Simulation summary

1. trigonal Sn$_5$Ge$_4$Si$_3$ (P3m1, No. 156): GFN1-xTB (tight binding) lowest optical phonon at the zone centre (negative if imaginary) 15.34 cm⁻¹
2. trigonal Cs$_3$HgCd$_2$F$_9$ (P$\bar{3}$m1, No. 164): r2SCAN distance to the next valence band 0.00 eV
3. tetragonal ordered In$_{0.25}$Ga$_{0.75}$N (I$\bar{4}$2m, No. 121), temperature: 300: Boltzmann equation in PET-MAD, on a structure that the potential relaxed and DFT didn't share of the lattice thermal conductivity that is tunnelling between modes at 300 K by the Boltzmann equation in a learned potential 0.17 %, share of the heat-carrying phonons' scattering that is by four-phonon collisions at 300 K by the Boltzmann equation in a learned potential 4.7 %, free path beyond which half of the heat is carried at 300 K by the Boltzmann equation in a learned potential 233.6 nm, lattice thermal conductivity along a at 300 K by the Boltzmann equation in a learned potential 80.92 W/(m K), lattice thermal conductivity along b at 300 K by the Boltzmann equation in a learned potential 80.92 W/(m K), lattice thermal conductivity along c at 300 K by the Boltzmann equation in a learned potential 74.52 W/(m K) [experiment: In0.25Ga0.75N (alloy, P63mc): thermal conductivity = 2.8 W/(m K) (film, 608 nm, 295 K, time-domain thermoreflectance)]
4. hexagonal SnI$_2$ (P6$_3$mc, No. 186): r2SCAN+rVV10 shifted to the HSE06 gap refractive index at long wavelengths 2.62, electronic permittivity 6.89, refractive index at 589 nm 2.92, birefringence at long wavelengths 0.058, birefringence at 589 nm 0.089, onset of direct absorption at 1 per μm 2.65 eV
5. monoclinic Hf$_2$Nb$_2$C$_3$(001) surface (C2/m, No. 12), top layer Nb, then C: r2SCAN outer atoms move out from slab middle (Nb) -0.14 Å
6. monoclinic Ni$_8$Al$_2$Sb (C2/m, No. 12): r2SCAN unscreened plasma energy of free electrons 4.19 eV, least unscreened plasma energy over polarisations 3.98 eV, lowest plasmon 18.12 eV, plasmonic quality −ε1/ε2 at 633 nm 0.45, sunlight absorbed by an opaque piece 37 %, daylight through a 10 nm film 31 %
7. tetragonal TlSr$_2$YCu$_2$O$_7$ (P4/mmm, No. 123): r2SCAN (remark: has imaginary modes) most imaginary phonon frequency -109 cm-1, highest phonon frequency 687 cm-1, highest longitudinal phonon frequency at gamma 687 cm-1
8. monoclinic Sc$_2$TiSe$_4$ (C2/m, No. 12): r2SCAN quadrupole coupling size (Ti) 26.4 MHz, highest NQR line (Ti) 5.63 MHz
9. MoIr2Zn (P4/mmm): r2SCAN plasma frequency 6.82 eV, rms Fermi velocity 7.22 ×10⁵ m/s, resistivity times mean free path 8.09 ×10⁻¹⁶ Ω m², lowest plasma frequency 6.23 eV, highest plasma frequency 7.09 eV, resistivity times mean free path along best axis 7.49 ×10⁻¹⁶ Ω m²
10. tetragonal TaO(PO$_4$): r2SCAN electron density of states mass 3.7 m_e, effective density of conduction states at 300 K 1.8e+20 per cm³, distance to the next conduction band 0.00 eV, hole mass 2.3 m_e, hole density of states mass 7.1 m_e, effective density of valence states at 300 K 4.8e+20 per cm³
11. rhombohedral Sc$_2$(CN$_2$)$_3$ (R$\bar{3}$c, No. 167): HSE06 lattice thermal conductivity along a at 300 K by the Boltzmann equation in HSE06 4.91 W/(m K), lattice thermal conductivity along b at 300 K by the Boltzmann equation in HSE06 4.91 W/(m K), lattice thermal conductivity along c at 300 K by the Boltzmann equation in HSE06 7.27 W/(m K), free path beyond which half of the heat is carried at 300 K by the Boltzmann equation in HSE06 19.1 nm, mean lattice thermal conductivity with one isotope of each element at 300 K by the Boltzmann equation in HSE06 5.70 W/(m K), share of the heat-carrying phonons' scattering that is by four-phonon collisions at 300 K by the Boltzmann equation in HSE06 36.9 %
12. 1L-TiS$_3$ contacted by Ta$_2$Se: r2SCAN+rVV10 unrelaxed work of separation 0.460 J/m², spacing 3.052 Å, work function of the contact 3.739 eV, change of vacuum level on adding the sheet 1.241 eV